Within PBEsol, WAlN2 in P3m1 is found to have a lowest optical phonon at the zone centre (negative if imaginary) of 172.8 cm⁻¹.

tetragonal VTiC2 in P4/mmm, No. 123 (lattice fixed to that of TiNbC2) was studied in PBEsol, where its density of states within about 0.2 eV of the Fermi level equals 0.496 states/eV per atom and its mean Fermi velocity equals 3.864 10⁵ m/s.

Within PBEsol, zinc-blende ZnO (at 3 GPa) is found to have a bulk modulus of 160 GPa. Experimentally, ZnO (hexagonal, P63mc) at ambient pressure has a bulk modulus of 143.5 GPa (single crystal, 293 K, Reuss value from single-crystal elastic constants).

Within GW (G0W0@r2SCAN), orthorhombic LaBa2CsO4 in Cmmm, No. 65 is found to have a calculated band gap of 4.0 eV.

rhombohedral Cu4Li2Na2S5 in R-3m, No. 166 (wavelength: 800, thickness: 10) was studied in r2SCAN, for the best-conducting or the mean polarisation, where its energy of the lowest plasmon for the best-conducting or the mean polarisation equals 2.00 eV.

Within vdW-DF-cx, rhombohedral NbSCl in R3m, No. 160 is found to have a density of 4.67 g/cm³.

Within r²SCAN, WMn2Co4Si in P4/mmm is found to have a volume of 12 Å³/atom.

Within PBE, rhombohedral lead silicofluoride (PbSiF6) in R-3m, No. 166 is found to have a density of 5.67 g/cm³, an energy above competing phases of -13 meV/atom and a cohesive energy of 4.68 eV/atom.

monoclinic HgY4Cl12 in C2/m, No. 12 was studied in r2SCAN+rVV10, where its calculated least direct gap equals 2.51 eV.

monoclinic Zn2HgCd3S6 in Cm, No. 8 (uniaxial strain ε = -1.2% along [100]) was studied in Stillinger-Weber (force field), where its energy relative to the unstrained cell equals 0.843 meV/atom and its uniaxial stress, positive in tension equals -0.968 GPa.

Within r2SCAN, with faces that a learned potential relaxed and DFT didn't, trigonal Cd4Ti2N in P-3m1, No. 164 is found to have a formation energy of a 5 nm particle, from slabs that a learned potential relaxed and DFT didn't of -0.484 eV per atom.

Li2Ca3N6 in P63/mcm was studied in r2SCAN+rVV10, where its density equals 2.70 g/cm³, its energy above competing phases equals 82 meV/atom, its cohesive energy equals 4.14 eV/atom and its states at Fermi level equals 0.24 per eV per atom.

Within r²SCAN, tetragonal BaTl3Cl5 in I4/mmm, No. 139 is found to have a calculated least direct gap of 3.68 eV.

BaPdSi in P213 was studied in r2SCAN+rVV10, where its volume equals 25 Å³/atom.

Within r2SCAN+rVV10, cubic thallium hexachlorohafnate (Tl2HfCl6) in Fm-3m, No. 225 is found to have a lowest optical vibration at Γ of -26 cm⁻¹ and a highest vibration at Γ, with the longitudinal shift of 346 cm⁻¹.

rhombohedral Be2Sc2C2S in R-3m, No. 166 was studied in r²SCAN, where its density equals 3.37 g/cm³ and its cohesive energy equals 5.81 eV/atom.

rhombohedral Li2GeWO6 in R3, No. 146 was studied in PBEsol, where its electronic permittivity equals 5.31, its lowest optical vibration at Γ equals 188 cm⁻¹, its highest vibration at Γ, with the longitudinal shift equals 887 cm⁻¹ and its mean frequency of the polar vibrations equals 217 cm⁻¹.

Within r²SCAN, tetragonal ZnIrZrLu in P4/nmm, No. 129 is found to have an energy above competing phases of 41 meV/atom and a states at Fermi level of 0.41 per eV per atom.

cubic plumbous chloride (PbCl2) in Fm-3m, No. 225 (lattice fixed to that of BaCl2) was studied in HSE06@PBE, where its calculated band gap equals 4.4 eV. Experiment gives unstrained PbCl2 (orthorhombic, Pnma) a band gap of 4.88 eV (298 K).

Within PBE, antifluorite Li2Se in Fm-3m is found to have a volume of 18 Å³/atom. Experimentally, Li2Se (Fm-3m) has a volume of 18.05 Å³/atom (diffraction).

Within PET-OMat-S (machine-learned potential), NiRuAl2 in P4/mmm is found to have an elastic constant C44 of 104.7 GPa, a Poisson's ratio (Hill average) of 0.262, a longitudinal speed of sound in a polycrystal of 6.588 km/s, a transverse speed of sound in a polycrystal of 3.744 km/s and an elastic Debye temperature of 528.8 K.

Within r2SCAN+U, Pb2FeReO6 in Imma is found to have a magnetic moment of 0.0 μB/atom.

monoclinic fergusonite lutetium orthoniobate was studied in r²SCAN, where its energy given off on taking up solid Si equals 1.11 eV per Si atom and its mass that the first step takes up as Si equals 15.7 %.

tetragonal IrFe2 in I4_1/amd, No. 141 was studied in r²SCAN, where its largest atomic moment equals 3.12 μB, its magnetisation equals 0.00 T, its size of the spin polarisation at Fermi level equals 0.0 % and its lead of parallel spins over the best other order equals -37 meV per magnetic atom.